DFT results

TlTi5Se8 (C2/m) / r²SCAN / field gradient Vzz (Tl) -3.55 ×10²¹ V/m² / field gradient's asymmetry (Tl) 0.29
Ba2UCoO6 (Fm-3m), Ag substituting for Co, 1 in 4 / HSE / net spin moment of the cell 2 μB / largest spin moment on one atom 0.736 μB
lithium superoxide (LiO2) (Immm) / r²SCAN / resistivity at 300 K 62 μΩ cm
Mg2SnTa2O9 (C2/c), (100) surface / r²SCAN / surface energy 1.2 J/m²
MgZrRhCu (F-43m) / r²SCAN / electrons per atom (filled shells, Zr 4d) 3.2 / band centre from the Fermi level (filled shells, Zr 4d) -2.49 eV / electrons per atom (filled shells, Rh 4d) 8.5 / band centre from the Fermi level (filled shells, Rh 4d) -2.68 eV / electrons per atom (filled shells, Cu 3d) 9.7 / band centre from the Fermi level (filled shells, Cu 3d) -3.40 eV
Na5Hf2F13 (C2/m), positive charge carriers (holes) / r2SCAN with spin–orbit coupling (remark: The holes are so heavy that they may hop rather than move in bands, which the calculation assumes) / highest power factor over relaxation time (300 K) 16 ×10¹⁰ W/(m K² s) / highest power factor over relaxation time (600 K) 17 ×10¹⁰ W/(m K² s) / highest power factor over relaxation time (900 K) 17 ×10¹⁰ W/(m K² s)
Sn (R-3m) / r2SCAN+SOC / density of states within about 0.2 eV of the Fermi level 0.523 states/eV per atom / mean Fermi velocity 13.12 10⁵ m/s
RbCr(SO4)2 (P-3) / r2SCAN with spin–orbit coupling / magnetic anisotropy constant -0.0047 MJ/m³ / magnetic anisotropy energy -0.0049 meV per magnetic atom / spin magnetisation 0.21 T [experiment: saturation moment per atom = 0.25 μB (powder, 1.8 K, magnetisation against field)]
MgLa2Cu3Zn4 (P-4m2), neutral Cu-on-Zn antisite (site 1 of 3), 40-atom cell / r²SCAN / mean outward shift of the defect site's first shell of neighbours -0.008 Å / largest shift of a host atom 0.038 Å
β-silver gallium oxide / r²SCAN / energy above hull 89 meV/atom / cohesive energy 4.18 eV/atom / density 6.39 g/cm³
Cr2Si (I4/mcm), (1 1 1) facet / r²SCAN / work function 4.3 eV
Ba4Hf3Te10 (I4/mmm) / r²SCAN / volume 37 Å³ per atom